Calculated properties

γ-MnO2 (space group C2/m, No. 12), at 600 K
functional: r²SCAN+U
cubic anharmonic force as a percentage of the harmonic force at classical thermal displacements: 17
percentage contribution of four-phonon processes to the scattering of heat-carrying phonons: 6
percentage contribution of tunneling to thermal conductivity: 2

CaMgTe2 (space group R-3m, No. 166)
functional: DFT-PBEsol
directionally averaged hole effective mass (harmonic mean): 0.321 m_e
Voigt–Reuss–Hill shear modulus: 26.94 GPa
VRH Young's modulus: 67.41 GPa
elastic constant C11: 78.92 GPa
elastic constant C12: 26.34 GPa

Rh2HfGa (space group Fm-3m, No. 225)
functional: DFT-r2SCAN
intraband plasma frequency: 4.52 eV
r.m.s. Fermi speed: 4.22 ×10⁵ m/s
electrical resistivity times electron MFP: 11.1 ×10⁻¹⁶ Ω m²
spin polarization of the current: 21 %

La8PdZn2 (space group C2/m, No. 12)
functional: DFT-r2SCAN
Vzz at the Pd nucleus: -2.57 ×10²¹ V/m²
EFG asymmetry parameter η at the Pd site: 0.06
absolute value of the nuclear quadrupole coupling constant of palladium: 41.0 MHz
highest NQR transition frequency for Pd: 12.3 MHz
Vzz at the Zn nucleus: -2.72 ×10²¹ V/m²
EFG asymmetry parameter η at the Zn site: 0.33

K3GaSb2 (space group Ibam, No. 72), 121Sb Mössbauer effect
functional: r²SCAN+rVV10
Sb isomer shift relative to InSb: 0.57 mm/s
electric quadrupole interaction parameter eQV_zz for antimony: 10.60 mm/s
Vzz at the Sb nucleus: -24.2 ×10²¹ V/m²
EFG asymmetry parameter η at the Sb site: 0.43

Fe4Al3Ge (space group Pmmm, No. 47)
functional: r²SCAN+DMFT at 600 K with a fixed double counting, paramagnetic
DMFT-calculated electronic gap of the paramagnet: 0.0 eV
highest DMFT-calculated instantaneous local moment along the quantization axis: 2.07 Bohr magnetons
long-time μ_loc (DMFT): 1.40 Bohr magnetons

Li2HgGeS2Se2 (space group Fmm2, No. 42), +2% biaxial strain in the (001) plane, other dimensions held
functional: GLLB-SC
remark: doubtful
directionally averaged hole effective mass (harmonic mean): 1.213 m_e

Cs3AgMoWO8 (space group P3m1, No. 156)
functional: PET-OMat-S (machine-learned potential)
remark: doubtful: the cell is unstable against strain in DFT
elastic constant C11: 21.58 GPa
elastic constant C12: 34.17 GPa
elastic constant C13: 9.83 GPa
elastic constant C33: 57.65 GPa
elastic constant C44: -2.10 GPa

CaAg2GeS4 (space group I-42m, No. 121), -0.5% uniaxial strain along [001]
functional: DFT-PBEsol
atomic volume: 20.7 A^3/atom

BiPtSbO6 (space group P-31c, No. 163)
functional: r²SCAN + spin-orbit coupling
undoped Seebeck coefficient α at 900 K (scattering rate ∝ DOS): -568 μV/K

Cs3La2YTe6 (space group C2/m, No. 12)
functional: r²SCAN+rVV10
computed E_gap: 1.79 eV

Mg3NF3 (space group Pm-3m, No. 221)
functional: DFT-r2SCAN
largest phonon frequency in the Brillouin zone: 707 cm^-1
highest LO phonon frequency at Γ: 707 cm^-1
phonon band center: 337 cm^-1
θD (from mean phonon frequency): 647 K
widest gap in the phonon density of states: 21 cm^-1
zero-point energy: 62.7 meV atom⁻¹

B11 TiAu, +1.6% uniaxial strain along [001], other dimensions held
functional: DFT-PBEsol
density of states within about 0.2 eV of the Fermi energy: 0.517 states/eV per atom
average Fermi velocity: 4.012 10⁵ m/s
strain energy per atom: 2.826 meV atom⁻¹
uniaxial stress (+ tensile, − compressive): 3.359 GPa

HfZr3Ni2 (space group P4mm)
functional: DFT-HSE06
remark: without LO-TO splitting
highest optical phonon frequency at Γ: 226 cm^-1

reidite (ZrSiO4) (space group I41/a), +1.5% biaxial strain in the (110) plane, other dimensions held
functional: CHGNet 0.3.0 (machine-learned potential)
strain energy per atom: 6.777 meV atom⁻¹
mean in-plane stress (negative in compression): 6.612 GPa

Tl3Cu3Ta2S8 (space group C2, No. 5)
functional: r²SCAN+rVV10
avg. Bader charge (Tl): 0.68 e
avg. Bader charge (Cu): 0.46 e
avg. Bader charge (Ta): 1.95 e
avg. Bader charge (S): -0.91 e

CaLa2Fe3C6 (space group Amm2, No. 38), double counting: fixed, bands: r2scan, kelvin: 600
functional: r²SCAN+DMFT at 600 K with a fixed double counting
proportion of states on the magnetic ions at the poorer edge of the DMFT band gap, defined as 0 if the gap is absent or set by a broad band: 0.00 %

Mg2NiH4 (space group C2/c), at 300 K
functional: DFT-r2SCAN
median mean free path of heat-carrying phonons: 17 nm
v_median of heat-carrying phonons: 3.2 km s⁻¹
thermal-conductivity-weighted median phonon lifetime: 5.0 ps

LaZn3Ge (space group Cmcm, No. 63)
functional: DFT-r2SCAN
CIELAB lightness L*: 78
redness (a*): 0.00
CIELAB b* (+ yellow, − blue): -1
chroma C*: 1

C14H13AgBF4N5 (space group P-1, No. 2)
functional: r²SCAN+rVV10
nearest-neighbour bond length d(C–H): 1.08 angstrom
nearest-neighbour bond length d(C–N): 1.16 angstrom
shortest C–C distance: 1.38 angstrom
nearest-neighbour bond length d(B–F): 1.40 angstrom
nearest-neighbour bond length d(Ag–N): 2.13 angstrom

ζ-Nb2O5, H_i defect, in the growth that favours it most
functional: r²SCAN with HSE06 band edges
remark: further charges may be stable
formation energy E_f of the defect with charge +1 for a Fermi level at the top of the valence band: -2.53 eV
formation energy E_f of the defect with charge 0 for a Fermi level at the top of the valence band: 1.10 eV

ordered Mg0.4Cd0.4Zn0.2Se (space group Imm2, No. 44)
functional: DFT-r2SCAN
directionally averaged hole effective mass (harmonic mean): 0.432 m_e

Ta4CrSi3 (space group I4/mcm, No. 140)
functional: DFT-r2SCAN
Vzz at the Ta nucleus: 9.05 ×10²¹ V/m²
EFG asymmetry parameter η at the Ta site: 0.59
absolute value of the nuclear quadrupole coupling constant of tantalum: 694 MHz
highest NQR transition frequency for Ta: 143 MHz
Vzz at the Cr nucleus: -2.79 ×10²¹ V/m²
EFG asymmetry parameter η at the Cr site: 0.00

V7Pd (space group I4/mmm, No. 139), neutral Vac_V defect (next to 4 Pd and 10 V), 32-atom cell
functional: DFT-r2SCAN
mean outward relaxation of the nearest neighbours around the defect: -0.019 angstrom
maximum host-atom displacement Δr_max: 0.045 angstrom

Te in place of Ge or Si at the interface of Si0.5Ge0.5 on Ge(001), 1.55×10¹⁴ per cm²
functional: DFT-r2SCAN
remark: the alloy is an ordered stand-in
relative energy when substituting for Ge in the bulk-like region of Ge (main interface site = 0): 0.19 eV
energy for Ge-site substitution in the third atomic layer of Ge with respect to the main interfacial site: 0.16 eV
E(Ge site, 2nd atomic layer of Ge) − E(main interface site): 0.12 eV
site energy w.r.t. the main interface site (substituting for Ge, 1st Si0.5Ge0.5 atomic layer): 0.00 eV
E(Ge site, 2nd Si0.5Ge0.5 atomic layer) − E(main interface site): 0.02 eV
E(Si site, 2nd Si0.5Ge0.5 atomic layer) − E(main interface site): 0.14 eV

Ba2MgBiSb (space group Cmc2_1, No. 36), V_Sb defect
functional: r²SCAN+rVV10 with HSE06 band edges
remark: further charges may be stable
unpaired electron number in the q = +2 state: 1
unpaired electron number in the q = +1 state: 0.00

USiS (space group P4/nmm, No. 129), +1.6% biaxial strain in the (001) plane
functional: DFT-r2SCAN
remark: doubtful
atomic volume: 20.6 A^3/atom
experiment: unstrained USiS (P4/nmm): volume = 19.59 Å³/atom (diffraction)

Ca10Bi3Sb3 (space group P-62m)
functional: r²SCAN+rVV10
avg. Bader charge (Ca): 1.31 e
avg. Bader charge (Bi): -2.11 e
avg. Bader charge (Sb): -2.16 e

PbAg2AlSe4 (space group I222)
functional: optB86b-vdW
density of states within about 0.2 eV of the Fermi energy: 0.289 states/eV per atom

Sr2Sc2O5 (space group C2/m), at 10 GPa
functional: mTASK
computed E_gap: 5.07 eV

CaRuNiGa2 (space group I-4m2, No. 119), (100) slab, 8.3 Å film
functional: DFT-r2SCAN
nearest-neighbor distance averaged over all atoms: 2.510 angstrom
slab thickness d between the centres of the outermost atoms: 6.656 angstrom
minimum interatomic distance: 2.346 angstrom

DyCo3B2 (space group P6/mmm, No. 191)
functional: DFT-r2SCAN
atomic volume: 10.7 A^3/atom
experiment: volume = 11.13 Å³/atom (diffraction)